* TaNbIn [I4mm]: r2SCAN+SOC V/N 19.2 A^3/atom
* rhombohedral BaMoCl6 [#148]: r2SCAN+U+rVV10 V/N 28.1 A^3/atom
* tetragonal Ca11Bi10 [#139]: r2SCAN+rVV10 V/N 31.4 A^3/atom
* hexagonal niobium monoarsenide (NbAs) [#194]: r²SCAN V/N 17.6 A^3/atom [experiment: NbAs (I41md): volume 17.39 Å³/atom (diffraction)]
* triclinic RbCdIrI2Br2Cl2 [#1]: BEEF-vdW V/N 36.6 A^3/atom
* rhombohedral Cd5SSe3Te [#160]: GGA-PBEsol V/N 28.5 A^3/atom
* triclinic Eu2MgNpO6 [#2]: r²SCAN V/N 13.5 A^3/atom
* triclinic H3F2 [#1], at 3 gigapascals: r2SCAN+D3(BJ) V/N 8.2 A^3/atom